Computed values

r2SCAN+rVV10 run on Br6 Li2 Rb1 Tl1 (space group R3) finished: calculated band gap = 1.75 eV
B3LYP run on SrCrO4 (space group P21/c) finished: calculated band gap = 4.64 eV [lab value: band gap = 2.44 eV (powder, UV-visible diffuse reflectance)]
OFR2 run on skutterudite CeOs4P12 finished: calculated band gap = 0.25 eV [lab value: optical gap = 0.3 eV (filled skutterudite, optical)]
GW (G₀W₀@PBE) run on LiBiS2 (space group R-3m) finished: calculated band gap = 1.98 eV
HLE17 run on Br1 Cl1 Sr1 (space group R-3m), under biaxial strain of +1% in the (11-20) plane finished: calculated band gap = 6.20 eV
B3LYP run on rock salt BaS finished: calculated band gap = 3.63 eV [lab value: band gap = 4.0 eV]
r2SCAN run on Ta4GaP (space group P4/mcc) finished: calculated band gap = 0.00 eV
OFR2 run on W2Se (space group C2/m), on the lattice of Nb2Se finished: calculated band gap = 0.00 eV
HSE06 run on Cd17Br32 (space group R-3m) finished: calculated band gap = 1.64 eV
HSE06 run on Ba3 P3 Sc1 (space group Pnma) finished: calculated band gap = 1.68 eV
HSE06 run on Ca2Sn2S5 (space group Cmc21) finished: calculated band gap = 1.83 eV
PBEsol run on TiCoCuAl (space group Pmmm) finished: calculated band gap = 0.00 eV
HSE06 run on As3 Ga1 In2 (space group I4/mmm) finished: calculated band gap = 0.00 eV
HSE06 run on Co1 Mn2 O9 Sr3 (space group C2/m) finished: calculated band gap = 0.00 eV
G₀W₀@r2SCAN, plus r2SCAN's shift by spin-orbit coupling run on S3 Ta1 Tl1 (space group Pnma), structure relaxed at the r²SCAN level finished: calculated band gap = 1.31 eV [lab value: band gap = 0.78 eV (chain structure of edge-sharing double octahedra, powder, optical measurement)]
r2SCAN run on ordered Hg0.5Zn0.5S0.5Te0.5 (space group I2_12_12_1), [001] axis strained by +1.5%, remaining dimensions unchanged finished: calculated band gap = 0.62 eV